When Ge1 Zr1 (Pnma) is measured, the band gap is 0 eV (metallic, no gap).
Task: estimate the DFT (r2SCAN) result for Ge1 Zr1 in P6_3/mmc, no. 194.
Answer: calculated band gap 0.00 eV

Q: What does rVV10 give for Al2 Se5 in C2/m, no. 12 (4.5 GPa)?
A: The calculated band gap is 1.16 eV.

Task: estimate the hybrid DFT (HSE06) result for Be1 In2 N4 Si1 in I-42m, no. 121.
Answer: calculated band gap 2.51 eV

Task: estimate the hybrid DFT (HSE06) result for Cu9 Rb9 S13 W2 in P2_1, no. 4.
Answer: calculated band gap 0.37 eV

Task: estimate the DFT (LDA) result for Mn1 S1 Te1 in F-43m, no. 216.
Answer: calculated band gap 0.00 eV

Task: estimate the hybrid DFT (HSE06) result for CsSrIrH6 in P312.
Answer: calculated band gap 3.74 eV

Task: estimate the PBEsol0 result for Au1 Cl3 K4 in Pm-3m, no. 221.
Answer: calculated band gap 5.05 eV

Task: estimate the HSE06+D3 result for Mo2 Se6 W1 in P-6m2, no. 187.
Answer: calculated band gap 1.54 eV

Task: estimate the HSE06+D3 result for Ge1 O8 Ti3 in P-4m2, no. 115.
Answer: calculated band gap 3.68 eV

Task: estimate the hybrid DFT (HSE06) result for C3 Hf1 Ta2 V3 in P3m1, no. 156.
Answer: calculated band gap 0.00 eV

Task: estimate the HISS result for ordered In0.625Ga0.375N in Cm, no. 8.
Answer: calculated band gap 1.92 eV

Task: estimate the r2SCAN+rVV10 result for Br4 Cs1 Hg2 In1 in P1, no. 1.
Answer: calculated band gap 2.59 eV

Q: What does HISS give for Co4 Ni3 Pd3 in P3m1, no. 156 (uniaxial [11-20] strain of +1%)?
A: The calculated band gap is 0.00 eV.

Task: estimate the hybrid DFT (HSE06) result for C10H18Cl2O2 in P2_1, no. 4.
Answer: calculated band gap 6.47 eV

Q: What does hybrid DFT (HSE06) give for CsRbAuH3 in P63/mmc?
A: The calculated band gap is 2.98 eV.

As measured, Bi1 I1 Se1 (Pnma) has a band gap of 1.29 eV (powder, diffuse reflectance).
Q: What does hybrid DFT (HSE06) give for Bi1 I1 Se1 in Pnma, no. 62 (remark: it relaxed far from the starting structure)?
A: The calculated band gap is 2.27 eV.

Q: What does hybrid DFT (HSE06) give for ScVO3 in Pnma?
A: The calculated band gap is 2.70 eV.

Q: What does hybrid DFT (HSE06) give for In2AlCrO6 in R3?
A: The calculated band gap is 3.46 eV.

Task: estimate the DFT (r2SCAN) result for Co1 Sc1 Zn1 in Imma, no. 74.
Answer: calculated band gap 0.00 eV

Q: What does DFT (PBEsol) give for Mo2 Ni1 W1 in I4/mmm, no. 139?
A: The calculated band gap is 0.00 eV.

Task: estimate the hybrid DFT (HSE06) result for Br12 K1 Mn5 in C2/m, no. 12.
Answer: calculated band gap 0.00 eV

Task: estimate the hybrid DFT (HSE06) result for C10H10F2N6O6 in P2_1/c, no. 14.
Answer: calculated band gap 4.32 eV

Task: estimate the HSE12 result for Cl6 Cs1 Hg1 In1 in P312, no. 149.
Answer: calculated band gap 4.62 eV

Task: estimate the r2SCAN+rVV10 result for HfPdMn in I4mm (remark: not the ground state).
Answer: calculated band gap 0.00 eV